At the r2SCAN+D3 level, BaZnF4 [Cmc2_1, #36] shows a second-order elastic constant C33 of 86.8 GPa, a second-order elastic constant C44 of 20.3 GPa and a second-order elastic constant C66 of 30.3 GPa.

According to r2SCAN with spin–orbit coupling, Sr2BiInS5 [Cmc2_1, #36] has a valence-band spin splitting of 4 meV, a spin-splitting energy ΔE (CB) of 61 meV and a SOC-induced spin-splitting parameter α (conduction band) of 0.43 eV Å.

According to optB86b-vdW, TiRu7 [Fm-3m, #225] (using the TiCo7 cell parameters) has a density of states N(E) averaged over approximately EF ± 0.2 eV of 0.795 states/eV per atom.

At the r²SCAN level, SmHP4O12 [P-1, #2] shows a bulk modulus B of 33 GPa.

In experiments on PbCO3 (cerussite, Pnma), the formation enthalpy is -167.2 kcal/mol. According to rev-vdW-DF2, PbCO3 [P6_3mc, #186] has a formation energy per atom of -1.5 eV per atom.

At the r2SCAN+rVV10 level, Pnma NiSi(001) on Pnma HfSi(210) shows a work of separation (WoS) of 3.27 J/m², a minimum atom–atom distance between film and substrate of 2.27 angstrom and a work function difference (NiSi minus HfSi) of 0.29 eV.

At the r²SCAN level, Mg3Ni2Ga3 [Cmcm] shows an unscreened intraband plasma energy of 5.57 eV, a minimum unscreened plasma energy over polarizations of 4.15 eV, a lowest volume plasmon energy Ep of 14.10 eV, a −ε′/ε″ (633 nm) of 0.74, a solar energy absorption of an opaque layer of 30 % and a visible light transmission (VLT) through a 10 nm film of 29 %.

At the HSE level, ordered Cd0.6Hg0.4Se0.6Te0.4 [Cm, #8] shows a formation energy per atom of -0.5 eV per atom.

According to r²SCAN, ordered Ba0.875Sr0.125TiO3 [I4mm, #107] (remark: has imaginary modes) has a minimum phonon frequency (negative if imaginary) of -118 cm^-1 and a phonon cutoff frequency of 785 cm^-1.

According to the Boltzmann equation for a metal (on r2SCAN's electron-phonon coupling, with PBEsol's spin-orbit correction), Ca2Pd2Pt2P3 [I-4m2, #119] has an electronic mean free path ℓ at T = 300 K from r²SCAN, with any spin–orbit coupling correction included of 4.9 nm, a ρph(300 K) of 50.63 μΩ cm, a r2SCAN resistivity of a square wire of width 8 nm at 300 K, including any spin-orbit correction of 54.6 μΩ cm, a r2SCAN Drude scattering time τ of electrons at 300 K, including any SOC correction of 9.2 fs, a resistivity anisotropy ρ_max/ρ_min (r2SCAN, with any spin-orbit correction) of 3.10 and a minimum over directions of the phonon-limited resistivity ρ at 300 K (r2SCAN, with SOC correction if any) of 39.20 μΩ cm.

At the PET-OMAD-S (machine-learned potential) level, LiTiRhPb [F-43m, #216] (P = 10 GPa) shows a mean atomic volume of 15 A^3/atom.

At the r2SCAN+rVV10 level, MnGe2Te4 [R-3m, #166] shows a formation energy per atom of -0.2 eV per atom.

According to HSE, TiIBr [Pmn2_1, #31] has a max. abs. magnetic moment per Ti atom (within atomic spheres) of 1.61 Bohr magnetons.

According to r²SCAN, Au2Ga2Bi [I4/mmm, #139] has a CIELAB lightness L* of 88, an a* of -1, a CIELAB b* (+ yellow, − blue) of 1 and a C* of 1.

According to r²SCAN, ScCo6P4 [P-6m2, #187] has a Vzz(Sc) of -2.10 ×10²¹ V/m², a Sc-site field-gradient asymmetry parameter of 0.00, an abs(CQ) for Sc of 11.2 MHz and a Sc NQR frequency ν_NQR (highest line) of 2.39 MHz.

Experiment gives Y2Si2O7 (C2/m) a shear modulus of 65 GPa. Experiment gives Y2Si2O7 (beta (type C), C2/m) a Young's modulus of 188 GPa (ceramic, 300 K, nanoindentation). According to r²SCAN, alpha-Y2Si2O7 [P-1] has a G-modulus of 56 GPa and an E-modulus of 148 GPa.